When orthorhombic BaSr$_{2}$CaSe$_{4}$ (Cmmm) (+1.5% biaxial strain in the (010) plane) is calculated with r2SCAN meta-GGA, the cell parameter a is 9.030 Å, the b-axis lattice constant is 12.51 Å, the unit-cell parameter c is 4.506 Å, the density ρ is 4.364 g/cm^3, the average nearest-neighbor distance is 3.088 Å and the shortest Sr–neighbor distance in the first coordination shell is 3.130 Å. When cubic Sr(NO$_{3}$)$_{2}$ (Pa-3) is calculated with r2SCAN0, the cell parameter a is 7.740 Å. Experiment gives it a = 7.83 Å (G2_1 type, cubic). When CrB-type MnB (+1% biaxial strain in the (001) plane) is calculated with DFT (PBEsol), the cell parameter a is 2.942 Å, the b-axis lattice constant is 7.607 Å, the unit-cell parameter c is 2.915 Å, the density ρ is 6.694 g/cm^3, the average nearest-neighbor distance is 1.971 Å and the shortest B–neighbor distance in the first coordination shell is 1.798 Å. In experiments on MnB (Cmcm), a = 3.01, b = 7.639, c = 2.942 Å (single crystal, single-crystal X-ray diffraction, on the paper's own axes). In experiments on unstrained MnB (Pnma), the density is 6.2 g/cm³ (288 K). We ran r2SCAN+D3 on cubic NdIr$_{2}$ (Fd-3m) and found that its cell parameter a is 7.616 Å. Experimentally, it has a = 7.605 Å (diffraction). We ran r2SCAN meta-GGA on trigonal Zr$_{2}$TiMo$_{3}$N$_{6}$ (P312) and found that its cell parameter a is 5.079 Å, its unit-cell parameter c is 5.726 Å, its density ρ is 7.817 g/cm^3 and its average nearest-neighbor distance is 2.186 Å. When a W$_\text{V}$ center in 1T-VS$_{2}$ (1 in 9) is calculated with rVV10, the cell parameter a is 3.242 Å, the unit-cell parameter c is 5.854 Å, the doped-site bond distance d$_{avg}$, averaged over the 6 nearest neighbours is 2.458 Å and the lattice volume change on a per-atom basis is 0.411 %. We ran r2SCAN meta-GGA on monoclinic ordered Mg$_{0.5}$Zn$_{0.5}$O (C2/m) and found that its cell parameter a is 9.946 Å, its b-axis lattice constant is 2.999 Å, its unit-cell parameter c is 5.183 Å, its density ρ is 5.311 g/cm^3, its average nearest-neighbor distance is 2.107 Å and its β angle of the conventional unit cell is 100.1 °. When a Ba$_\text{Cs}$ center in tetragonal Cs$_{2}$PdHgCl$_{6}$ (I4/mmm) (1 in 6) is calculated with r2SCAN meta-GGA, the cell parameter a is 7.402 Å, the unit-cell parameter c is 10.79 Å and the lattice volume change on a per-atom basis is -2.098 %. We ran r2SCAN meta-GGA on tetragonal SrRuRhP$_{2}$ (I-4m2) and found that its cell parameter a is 3.964 Å and its unit-cell parameter c is 11.81 Å. When trigonal Ca$_{2}$H$_{3}$Br (P-3m1) is calculated with r2SCAN meta-GGA, the cell parameter a is 3.893 Å, the unit-cell parameter c is 6.855 Å, the density ρ is 3.009 g/cm^3, the average nearest-neighbor distance is 2.439 Å and the average distance between Br and its 14 nearest neighbours is 3.237 Å. When Ca2H3Br (P-3m1) is measured, a = 3.914, c = 6.97 Å (cell quoted from ICSD entry 420928). When tetragonal ordered AlAs$_{0.4}$Sb$_{0.6}$ (I-4m2) is calculated with r2SCAN meta-GGA, the cell parameter a is 4.231 Å, the unit-cell parameter c is 29.88 Å, the density ρ is 4.035 g/cm^3, the average nearest-neighbor distance is 2.565 Å, the shortest As–neighbor distance in the first coordination shell is 2.513 Å and the largest As–ligand distance in the first coordination shell is 2.513 Å. We ran r2SCAN meta-GGA on Hf3Nb2N5 (C2/m) and found that its cell parameter a is 10.63 Å, its b-axis lattice constant is 3.162 Å, its unit-cell parameter c is 7.700 Å, its density ρ is 11.68 g/cm^3, its average nearest-neighbor distance is 2.204 Å and its β angle of the conventional unit cell is 119.6 °. We ran optB86b-vdW on CsSnI3 (Pnma) (remark: it relaxed far from the starting structure) and found that its cell parameter a is 8.904 Å, its b-axis lattice constant is 12.355 Å and its unit-cell parameter c is 8.269 Å. When CsSnI3 (Pnma) is measured, a = 10.35, b = 4.763, c = 17.684 Å (300 K, X-ray diffraction, on the paper's own axes). We ran r2SCAN meta-GGA on orthorhombic Rb$_{4}$Au$_{4}$Se$_{2}$TeS (Imm2) (at 6 GPa) and found that its cell parameter a is 6.299 Å, its b-axis lattice constant is 12.53 Å, its unit-cell parameter c is 8.163 Å, its density ρ is 7.460 g/cm^3, its average nearest-neighbor distance is 2.673 Å and its shortest Te–neighbor distance in the first coordination shell is 2.566 Å. We ran r2SCAN meta-GGA on GeSi5 (I-4m2) (-2.4% uniaxial strain along [001]) and found that its cell parameter a is 3.897 Å, its unit-cell parameter c is 16.01 Å, its density ρ is 2.909 g/cm^3, its average nearest-neighbor distance is 2.356 Å, its shortest Ge–neighbor distance in the first coordination shell is 2.382 Å and its largest Ge–ligand distance in the first coordination shell is 2.382 Å. When monoclinic WNiRu$_{3}$ (Cm) is calculated with r2SCAN meta-GGA, the cell parameter a is 8.413 Å, the b-axis lattice constant is 3.770 Å, the unit-cell parameter c is 5.966 Å, the density ρ is 13.43 g/cm^3, the average nearest-neighbor distance is 2.597 Å and the β angle of the conventional unit cell is 134.5 °. When monoclinic CsAuTeSe$_{2}$ (C2/c) is calculated with r2SCAN meta-GGA, the cell parameter a is 6.871 Å, the b-axis lattice constant is 13.52 Å, the unit-cell parameter c is 7.928 Å, the density ρ is 5.777 g/cm^3, the average nearest-neighbor distance is 2.695 Å and the β angle of the conventional unit cell is 106.2 °. We ran r2SCAN meta-GGA on tetragonal Ta$_{2}$Co (I4/mcm) and found that its cell parameter a is 6.080 Å, its unit-cell parameter c is 4.965 Å, its density ρ is 15.23 g/cm^3 and its average nearest-neighbor distance is 2.559 Å. Experimentally, it has a = 6.116, c = 4.969 Å (diffraction). We ran r2SCAN meta-GGA on Ag substituting for Zr in SrZrO3 (Pnma) (1 in 8) and found that its cell parameter a is 5.834 Å, its b-axis lattice constant is 8.163 Å, its unit-cell parameter c is 5.794 Å, its doped-site bond distance d$_{avg}$, averaged over the 6 nearest neighbours is 2.093 Å and its lattice volume change on a per-atom basis is -0.648 %. When NbWSe5 (P21/m) (+1.6% biaxial strain in the (100) plane) is calculated with r2SCAN+rVV10, the cell parameter a is 9.364 Å, the b-axis lattice constant is 3.501 Å, the unit-cell parameter c is 10.41 Å, the density ρ is 7.124 g/cm^3, the average nearest-neighbor distance is 2.513 Å and the shortest W–neighbor distance in the first coordination shell is 2.511 Å. We ran vdW-DF3-opt2 on cubic LaV$_{2}$Al$_{20}$ (Fd-3m) and found that its cell parameter a is 14.543 Å. As measured, it has a = 14.622 Å (CeCr2Al20-type cubic, powder, 300 K, X-ray diffraction). When monoclinic WCl$_{4}$ (C2/m) is calculated with r2SCAN meta-GGA, the cell parameter a is 12.195 Å, the b-axis lattice constant is 6.461 Å, the unit-cell parameter c is 8.294 Å and the unit-cell angle β is 130.82 °. As measured, WCl4 (C2/m) has a = 11.782, b = 6.475, c = 8.062 Å (single crystal, single-crystal X-ray diffraction, on the paper's own axes). When C4H8N10O8 (P-1) (at 1.5 GPa) is calculated with r2SCAN+D3(BJ), the cell parameter a is 5.683 Å, the b-axis lattice constant is 7.119 Å, the unit-cell parameter c is 7.834 Å, the density ρ is 2.025 g/cm^3, the average nearest-neighbor distance is 1.196 Å and the shortest O–neighbor distance in the first coordination shell is 1.222 Å. Experiment gives C4H8N10O8 (P-1) a = 5.769, b = 7.321, c = 8.406 Å (single crystal, 296 K, single-crystal X-ray diffraction, on the paper's own axes). We ran r2SCAN meta-GGA on trigonal ScSnIO$_{6}$ (P312) (+2.4% biaxial strain in the (0001) plane) and found that its cell parameter a is 5.488 Å, its unit-cell parameter c is 5.001 Å, its density ρ is 4.920 g/cm^3, its average nearest-neighbor distance is 1.999 Å, its shortest O–neighbor distance in the first coordination shell is 1.903 Å and its largest O–ligand distance in the first coordination shell is 2.141 Å.